When ScRhSi (Pnma, #62) is calculated with r2SCAN, the rms displacement at 298 K (Si, a) is 0.070 Å, the rms displacement at 298 K (Si, b) is 0.065 Å and the rms displacement at 298 K (Si, c) is 0.078 Å.
We ran r2SCAN on NaBiCd2O4 (I-4m2, #119) and found that its electron density of states mass is 0.47 m_e, its effective density of conduction states at 300 K is 8e+18 per cm³, its distance to the next conduction band is 0.71 eV, its hole mass is 0.31 m_e, its hole density of states mass is 0.52 m_e and its effective density of valence states at 300 K is 9.4e+18 per cm³.
When Mg2Rh5ZnAs2 (P4/mbm) is calculated with r2SCAN, the width of hyperbolic range is 0.00 eV and the mean interband ε2 from 800 to 2500 nm is 38.
We ran r2SCAN on Hf2ZrNi4Bi4 (I-42m) and found that its electron Frohlich coupling is 0.167, its electron polaron binding is 4.7 meV, its electron polaron mass is 0.84 m_e, its hole Frohlich coupling is 0.153, its hole polaron binding is 4.3 meV and its hole polaron mass is 0.60 m_e.
When Ti2V3C4 (C2/m, #12) is calculated with r2SCAN, the bulk modulus is 231 GPa.
We ran r2SCAN on Th2TiN4 (Cmce, #64) and found that its mean Bader charge (Th) is 2.43 e, its mean Bader charge (Ti) is 2.07 e and its mean Bader charge (N) is -1.73 e.
We ran rMS-RPBEl on the (001) surface of La2NTe (P4/nmm, #129) (slab thickness = 9.3 Å) and found that its computed band gap is 0.00 eV.
We ran a dielectric-dependent hybrid+SOC on β-Ga1.5In0.5O3/β-Al1.25In0.5Ga0.25O3, coherently strained to (001)-oriented β-Al0.25In0.25Ga1.5O3 (remark: this method failed a lab check: barrier for holes) and found that its hole barrier from the first layer into the second is 0.254 eV.
We ran r²SCAN+rVV10 on K5CaTaP4 (Cc) and found that its electrons per atom (filled shells, K 3p) is 6.0, its band centre from the valence band top (filled shells, K 3p) is -14.18 eV, its electrons per atom (filled shells, Ta 5d) is 3.9, its electrons per atom (filled shells, P 3p) is 4.5 and its band centre from the valence band top (filled shells, P 3p) is -1.16 eV.
We ran LDA on Cu2Sb-type MnAlGe (P4/nmm) (-2.25% biaxial strain in the (001) plane, other dimensions held) and found that its computed band gap is 0.00 eV. Measurements on unstrained MnAlGe (P4/nmm) find a band gap of 0 eV (metallic, no gap).
When BaPbGe (P2/m, #10) is calculated with r²SCAN+rVV10, the density is 7.09 g/cm³, the energy above competing phases is 53 meV/atom, the cohesive energy is 3.72 eV/atom and the states at Fermi level is 0.03 per eV per atom.
We ran r2SCAN on the (011) surface of Cs2BrCl5 (P2_1/m, #11) and found that its surface energy is 0.11 J/m².
When NaYMgWO6 (P2_1, #4) is calculated with r2SCAN, the gap slope with pressure is 12.0 meV/GPa, the computed gap slope with log volume is -1.69 eV, the computed least direct gap slope with log volume is -1.77 eV and the hydrostatic bulk modulus is 141 GPa.
We ran r2SCAN on CsNa3Li12Ge4O16 (I4/m) and found that its gap slope with pressure is 61.8 meV/GPa, its computed gap slope with log volume is -4.41 eV, its computed least direct gap slope with log volume is -4.35 eV and its hydrostatic bulk modulus is 71.4 GPa.
We ran r²SCAN+U on Ni5O8 (Imm2, #44) and found that its effective density of valence states at 300 K is 3.5e+19 per cm³, its distance to the next valence band of its spin is 0.15 eV and its distance to the valence top of the other spin is 1.10 eV.
When a Mg-for-Al substitution (Mg_{Al}) in InAlP2 (I-42d, #122) is calculated with r²SCAN with HSE06 band edges, the unpaired electrons (charge 0) is 1 and the unpaired electrons (charge -1) is 0.00.
We ran r2SCAN on the (110) surface of Cd3ZnS4 (P-43m, #215) (terminated by S over 2 Cd, from the bulk band edges) and found that its surface ionization energy is 6.25 eV.
We ran r2SCAN on the (101) surface of TiVP (Pnma, #62) and found that its work function is 3.84 eV.
We ran r2SCAN on a randomly mixed alloy of NiSc0.238Zn0.762Sb (F-43m, #216) and found that its mixing energy is 36.6 meV/atom, its interaction parameter is 0.605 eV per shared site, its density is 7.62 g/cm³ and its volume above Vegard's law is 0.8 %.
When C4H4Br2O2 (Pbca) is calculated with r²SCAN+rVV10 shifted to the HSE06 gap, the refractive index at long wavelengths is 1.73, the electronic permittivity is 2.99, the refractive index at 589 nm is 1.76, the birefringence at long wavelengths is 0.143, the birefringence at 589 nm is 0.154 and the Abbe number is 35.
We ran r2SCAN on Cu2HgSnTe2I2 (Pmma, #51) and found that its density is 6.31 g/cm³, its energy above competing phases is 109 meV/atom and its cohesive energy is 2.50 eV/atom.
We ran HSE06 on CsOH·2H2O (Pca2_1, #29) and found that its computed band gap is 6.43 eV.
We ran r2SCAN on Ti4FeRu (Amm2, #38) and found that its elastic constant (C44) is 80.6 GPa, its elastic constant (C55) is 92.7 GPa and its elastic constant (C66) is 60.2 GPa.
We ran AMSET without the carriers' screening of phonons (r²SCAN's bands fitted to HSE06's, with spin-orbit coupling) on HgCd4S5 (R3m, #160) and found that its mobility of holes at 600 K by AMSET is 5 cm²/(V s), its peak power factor with holes at 600 K by AMSET is 4.7 μW/(cm K²), its Seebeck coefficient with 10¹⁹ holes per cm³ at 600 K by AMSET is 437 μV/K, its peak figure of merit with holes at 600 K for an assumed lattice is 0.23, its mobility of holes at 600 K by AMSET along the second-best axis is 7 cm²/(V s) and its rate at which polar phonons scatter holes in the pure crystal at 600 K is 292.8 per ps.